Computed values

| formula | space group | system | experiment | functional | result |
|---|---|---|---|---|---|
| IrVO4 | Cmmm | - | - | GGA-PBEsol | density of states within about 0.4 eV of the Fermi energy 0.529 states/eV per atom; spin polarization ratio near the Fermi energy 36.55 %; highest zone-center phonon frequency of the computed cell 712.3 cm-1; largest single-site spin moment (m_max) 0.577 μ_B |
| Be2SSe | P-4m2 | - | - | r²SCAN | lowest zone-center optical phonon frequency (negative if imaginary) 192.6 cm-1; lattice thermal conductivity (κxx + κyy + κzz)/3 at room temperature 78.48 W m⁻¹ K⁻¹; in-plane (⊥ c) lattice thermal conductivity at room temperature 86.12 W m⁻¹ K⁻¹; c-axis κ_lat at room temperature 63.20 W m⁻¹ K⁻¹; isotopically pure lattice thermal conductivity κ_pure at room temperature, averaged over x, y and z 100.3 W m⁻¹ K⁻¹ |
| AlPd2Y | P6_3/mmc | P = 12 GPa | AlPd2Y (P63/mmc) at ambient pressure: a = 4.339, c = 9.105 Å (single crystal, single-crystal X-ray diffraction) | r²SCAN | unit-cell edge length a 4.241 Å; cell parameter along the c axis 8.804 Å; mass density 7.961 g/cc; mean nearest-neighbour distance 2.629 Å; minimum distance from Y to its nearest neighbors 2.864 Å; longest Y bond length in the first coordination shell 2.917 Å |
| Zn3PdZr12 | P4/mmm | - | - | r²SCAN | Bader partial charge averaged over Zr sites 0.51 e; Bader partial charge averaged over Pd sites -1.95 e; Bader partial charge averaged over Zn sites -1.39 e |
| WVSe2Te2 | P-6m2 | - | - | rVV10 | density of states within about 0.2 eV of the Fermi energy 0.261 states/eV per atom; spin polarization ratio near the Fermi energy -4.38 %; G_VRH 22.00 GPa; Young's modulus (Voigt–Reuss–Hill average) 55.83 GPa; C11 106.0 GPa; C12 39.00 GPa |
| Bi2RaO6 | P-31m | - | - | r²SCAN | elastic shear modulus 30.7 GPa; tensile modulus 80.9 GPa; negative ratio of transverse to axial strain 0.32; mass density 7.52 g/cc; inverse volume compressibility 68.6 GPa; universal anisotropy index (5G_V/GR + KV/KR − 6) 1.2 |
| ordered CdSe0.25S0.75 | Pmn2_1 | - | CdSe0.25S0.75 (alloy, P63mc): refractive index = 2.32 (film, transmission) | r²SCAN | n (E ∥ a) 2.366; refractive index for light polarized along the b axis 2.367; nc 2.385 |
| Ti3TlC | Pm-3m | - | - | r²SCAN | plasma energy 2.34 eV; rms band velocity at the Fermi level 2.38 ×10⁵ m/s; ρ0λ product 23.1 ×10⁻¹⁶ Ω m² |
| ordered PdSe0.875S0.125 | P1 | - | - | GGA-PBEsol | density of states within about 0.4 eV of the Fermi energy 0.375 states/eV per atom; excess enthalpy over a mechanical mixture of P42/m PdSe and P42/m PdS 3.520 meV atom⁻¹ |
| (311)-oriented In2Hf6N surface | Fm-3m | - | - | r²SCAN | WF 3.80 eV |
| BiCsSeS | R3m | - | - | r2SCAN+rVV10 shifted to the HSE06 gap | theoretical absorption onset relative to the band gap 0.63 eV; direct absorption onset at α = 10 μm⁻¹ 2.69 eV; coefficient of direct absorption for 589 nm light 0.00 per μm; ideal PCE at 0.5 μm absorber thickness (direct transitions only) 10.6 % |
| V2UK3Se6 | C2/m | - | - | r2SCAN+rVV10 | principal EFG component Vzz at the V site -0.52 ×10²¹ V/m²; (Vxx − Vyy)/Vzz at the V site 0.11; unsigned quadrupole coupling constant (QCC) of V 0.649 MHz; highest ν_NQR(V) 0.139 MHz |